* L12 YIn3, +0.5% (001) biaxial strain: r²SCAN near-Fermi-level density of states (DOS, window half-width ≈ 0.2 eV) 0.420 states/eV per atom, avg. Fermi velocity v_F 7.583 10⁵ m/s, orientationally averaged unscreened plasma frequency 6.520 eV, Drude plasma frequency for light polarized in the basal plane 6.430 eV, intraband plasma frequency ω_p (E ∥ c) 6.696 eV, bulk resistivity × MFP, directional mean 11.12 10⁻¹⁶ Ω m²
* hexagonal Mo2CAl (P-6m2): GGA-PBE near-Fermi-level density of states (DOS, window half-width ≈ 0.2 eV) 0.593 states/eV per atom, avg. Fermi velocity v_F 3.512 10⁵ m/s
* fluorite-type PtAl2 (Fm-3m): GGA-PBEsol near-Fermi-level density of states (DOS, window half-width ≈ 0.2 eV) 0.392 states/eV per atom, avg. Fermi velocity v_F 9.924 10⁵ m/s, orientationally averaged unscreened plasma frequency 7.999 eV, bulk resistivity × MFP, directional mean 8.154 10⁻¹⁶ Ω m²
* tetragonal Ag2BC2 (I4/mmm), lattice fixed to that of Sc2BC2: vdW-DF-C09 near-Fermi-level density of states (DOS, window half-width ≈ 0.2 eV) 0.593 states/eV per atom
* hexagonal LaAuGe (P63mc): GGA-PBE (remark: doubtful) near-Fermi-level density of states (DOS, window half-width ≈ 0.2 eV) 0.250 states/eV per atom
* orthorhombic Ag3In (Pmm2): GGA-PBEsol near-Fermi-level density of states (DOS, window half-width ≈ 0.2 eV) 0.286 states/eV per atom, Hill-averaged shear modulus G_H 24.41 GPa, Hill Young's modulus E_H 67.82 GPa, ν_VRH 0.389, longitudinal wave velocity of the polycrystalline aggregate 3.631 km/s, polycrystalline shear wave velocity 1.545 km/s; vs experimental value: Ag3In (alloy, P63/mmc): Young's modulus 82.3 GPa (303 K, nanoindentation)
* trigonal SrAl2Si2 (P-3m1): WC near-Fermi-level density of states (DOS, window half-width ≈ 0.2 eV) 0.148 states/eV per atom
* CaF2-type nickel disilicide, shear strain of +4.5% between the [001] and [110] directions: GGA-PBEsol near-Fermi-level density of states (DOS, window half-width ≈ 0.2 eV) 0.303 states/eV per atom, avg. Fermi velocity v_F 6.255 10⁵ m/s, orientationally averaged unscreened plasma frequency 5.604 eV, bulk resistivity × MFP, directional mean 12.32 10⁻¹⁶ Ω m², strain energy per atom 6.379 meV atom⁻¹, shear stress σ_s 3.593 GPa; vs experimental value: unstrained NiSi2 (Fm-3m): plasma energy 4.6 eV (Drude fit to optical constants)
* hexagonal close-packed silver, under 4.5 GPa: PBE+rVV10L near-Fermi-level density of states (DOS, window half-width ≈ 0.2 eV) 0.278 states/eV per atom, avg. Fermi velocity v_F 13.43 10⁵ m/s, orientationally averaged unscreened plasma frequency 9.117 eV, Drude plasma frequency for light polarized in the basal plane 9.134 eV, intraband plasma frequency ω_p (E ∥ c) 9.083 eV, bulk resistivity × MFP, directional mean 8.230 10⁻¹⁶ Ω m²; vs experimental value: Ag (Fm-3m) at ambient pressure: plasma energy 9.2 eV (Drude fit with constant interband permittivity), plasma energy 9.2 eV (Drude plasma energy); Ag (phase not stated) at ambient pressure: plasma energy 9.01 eV (Drude fit to measurements, epsilon infinity taken as 1)
* hcp Y (P63/mmc), at 4 GPa: SCAN near-Fermi-level density of states (DOS, window half-width ≈ 0.2 eV) 1.794 states/eV per atom, avg. Fermi velocity v_F 2.834 10⁵ m/s
* tetragonal Cu2MoRu (P4/mmm): r²SCAN near-Fermi-level density of states (DOS, window half-width ≈ 0.2 eV) 0.711 states/eV per atom, avg. Fermi velocity v_F 3.612 10⁵ m/s, Hill-averaged shear modulus G_H 73.02 GPa, Hill Young's modulus E_H 197.8 GPa, C11 325.8 GPa, C12 211.5 GPa
* rock-salt ScAs (Fm-3m), at 10 GPa: GGA-PBE near-Fermi-level density of states (DOS, window half-width ≈ 0.2 eV) 0.134 states/eV per atom
* GeBi2SeTe3, two-dimensional (2D) nanosheet, two monolayers in the same orientation, tellurium above selenium: GGA-PBEsol (remark: doubtful) near-Fermi-level density of states (DOS, window half-width ≈ 0.2 eV) 0.069 states/eV per atom
* rhombohedral ZnAl3C3 (11-20) (R3m), 8.4 Å thick: DFT-LDA near-Fermi-level density of states (DOS, window half-width ≈ 0.2 eV) 0.381 states/eV per atom
* Rb2WCl6 (Fm-3m), on the lattice of Cs2WCl6: r²SCAN near-Fermi-level density of states (DOS, window half-width ≈ 0.2 eV) 1.444 states/eV per atom
* tetragonal Hf2Pd (I4/mmm), -1% (001) biaxial strain: r²SCAN near-Fermi-level density of states (DOS, window half-width ≈ 0.2 eV) 0.619 states/eV per atom, avg. Fermi velocity v_F 4.717 10⁵ m/s, orientationally averaged unscreened plasma frequency 4.780 eV, Drude plasma frequency for light polarized in the basal plane 4.819 eV, intraband plasma frequency ω_p (E ∥ c) 4.701 eV, bulk resistivity × MFP, directional mean 11.92 10⁻¹⁶ Ω m²
* C15 LuRh2 (Fd-3m): DFT-LDA near-Fermi-level density of states (DOS, window half-width ≈ 0.2 eV) 0.558 states/eV per atom
* tetragonal MoTi2N3 (I4/mmm), lattice fixed to that of ZrTi2N3: LDA (VWN) near-Fermi-level density of states (DOS, window half-width ≈ 0.2 eV) 0.566 states/eV per atom
* trigonal TiWC (P3m1): r²SCAN near-Fermi-level density of states (DOS, window half-width ≈ 0.2 eV) 0.244 states/eV per atom, avg. Fermi velocity v_F 2.373 10⁵ m/s, orientationally averaged unscreened plasma frequency 1.561 eV, Drude plasma frequency for light polarized in the basal plane 1.498 eV, intraband plasma frequency ω_p (E ∥ c) 1.680 eV, bulk resistivity × MFP, directional mean 52.38 10⁻¹⁶ Ω m²
* Y2C (R-3m), at 3 GPa: GGA-PBE near-Fermi-level density of states (DOS, window half-width ≈ 0.2 eV) 0.910 states/eV per atom, avg. Fermi velocity v_F 2.321 10⁵ m/s
* delta-titanium nitride: LAK near-Fermi-level density of states (DOS, window half-width ≈ 0.2 eV) 0.425 states/eV per atom, avg. Fermi velocity v_F 7.102 10⁵ m/s
* rhombohedral TaNbC2 (R-3m): LDA (VWN) near-Fermi-level density of states (DOS, window half-width ≈ 0.2 eV) 0.340 states/eV per atom, avg. Fermi velocity v_F 7.617 10⁵ m/s
* hexagonal close-packed magnesium, +1.5% (0001) biaxial strain: GGA-PBEsol near-Fermi-level density of states (DOS, window half-width ≈ 0.2 eV) 0.434 states/eV per atom, avg. Fermi velocity v_F 9.254 10⁵ m/s, orientationally averaged unscreened plasma frequency 7.675 eV, Drude plasma frequency for light polarized in the basal plane 7.559 eV, intraband plasma frequency ω_p (E ∥ c) 7.901 eV, bulk resistivity × MFP, directional mean 9.555 10⁻¹⁶ Ω m²
* monoclinic Ni3In2Sb2 (C2/m), +3% biaxial strain in (001), no Poisson relaxation: GGA-PBEsol near-Fermi-level density of states (DOS, window half-width ≈ 0.2 eV) 0.418 states/eV per atom, strain energy per atom 20.68 meV atom⁻¹, average of the two in-plane principal stresses (tension taken as positive) 5.892 GPa
* TaNbSi4 (P4/mmm): GGA-PBEsol near-Fermi-level density of states (DOS, window half-width ≈ 0.2 eV) 0.278 states/eV per atom, Hill-averaged shear modulus G_H 138.2 GPa, Hill Young's modulus E_H 333.0 GPa, C11 268.9 GPa, C12 159.1 GPa, C13 107.1 GPa
* AlB2-type scandium diboride (P6/mmm): GGA-PBEsol near-Fermi-level density of states (DOS, window half-width ≈ 0.2 eV) 0.307 states/eV per atom, avg. Fermi velocity v_F 6.070 10⁵ m/s, orientationally averaged unscreened plasma frequency 5.651 eV, Drude plasma frequency for light polarized in the basal plane 5.798 eV, intraband plasma frequency ω_p (E ∥ c) 5.347 eV, bulk resistivity × MFP, directional mean 9.711 10⁻¹⁶ Ω m²
* K (Im-3m): GGA-PBEsol near-Fermi-level density of states (DOS, window half-width ≈ 0.2 eV) 0.750 states/eV per atom, avg. Fermi velocity v_F 8.130 10⁵ m/s, Hill-averaged shear modulus G_H 1.29 GPa, Hill Young's modulus E_H 3.46 GPa, C11 4.20 GPa, C12 3.51 GPa; vs experimental value: shear modulus 1.3 GPa (bcc), Young's modulus 3.53 GPa (bcc), C11 3.7 GPa (cubic, single crystal, 295 K), C12 3.14 GPa (bcc, single crystal, 298 K)
* LaRhSi3 (I4mm): revPBE near-Fermi-level density of states (DOS, window half-width ≈ 0.2 eV) 0.351 states/eV per atom
* Heusler TiRu2Al, lattice fixed to that of WRu2Al: WC (remark: doubtful: the average over energy may be far from the value at the Fermi level itself, and can even change the other way) near-Fermi-level density of states (DOS, window half-width ≈ 0.2 eV) 0.928 states/eV per atom
* tetragonal RuNiSi2 (P4/mmm): DFT-LDA near-Fermi-level density of states (DOS, window half-width ≈ 0.2 eV) 0.346 states/eV per atom, avg. Fermi velocity v_F 4.796 10⁵ m/s
* β-tungsten monoboride (Cmcm): GGA-PBEsol near-Fermi-level density of states (DOS, window half-width ≈ 0.2 eV) 0.398 states/eV per atom, avg. Fermi velocity v_F 6.715 10⁵ m/s, orientationally averaged unscreened plasma frequency 7.418 eV, bulk resistivity × MFP, directional mean 6.973 10⁻¹⁶ Ω m²
* CSi3 (R3m): GGA-PBEsol near-Fermi-level density of states (DOS, window half-width ≈ 0.2 eV) 0.204 states/eV per atom, avg. Fermi velocity v_F 7.238 10⁵ m/s